First-principles data

We ran mBJ on Tl2Hg3Te4 (C2/c, no. 15) and found that its theoretical Tran–Blaha modified Becke–Johnson (TB-mBJ) electronic band gap is 1.14 eV. Measurements on Tl2Hg3Te4 (C2/c) find an optical gap of 0.9 eV (at an unstated temperature).